Computed values

r2SCAN meta-GGA run on Ni29Ca10H34 [P4/mmm] finished: E_form = -0.33 eV/atom
MS-B86bl run on HfZrTi6Ge4 [Amm2] (remark: doubtful: it includes the strain energy of another functional's geometry) finished: E_form = -0.67 eV/atom
PET-MAD-S 1.6 (machine-learned potential) run on SnThTl2S4 [P2/m] finished: E_form = -1.16 eV/atom
WC run on MgGe2 [P6/mmm] finished: E_form = 0.01 eV/atom
r2SCAN meta-GGA run on Fe24AsSe3S20 [Cmm2] finished: E_form = -0.50 eV/atom
DFT-LDA run on ruthenium diselenide [P42/mnm] finished: E_form = -0.17 eV/atom [experiment: RuSe2 (Pa-3): formation enthalpy -162.1 kJ/mol (298.15 K, static decomposition pressures)]
r2SCAN meta-GGA run on OsTiCaO6 [C2] finished: E_form = -2.36 eV/atom
r2SCAN meta-GGA run on Cr2Mn [Cmcm] finished: E_form = 0.02 eV/atom
HSE06 hybrid DFT run on ScSbO3 [R3m] finished: E_form = -2.49 eV/atom
r2SCAN+rVV10 run on Mn2ZnSiS5 [C222] finished: E_form = -0.94 eV/atom
MACE-MPA-0 (machine-learned potential) run on ZnRh2Sc2 [Immm] finished: E_form = -0.77 eV/atom
DFT (PBEsol) run on RhTi2N [R-3m] finished: E_form = -1.28 eV/atom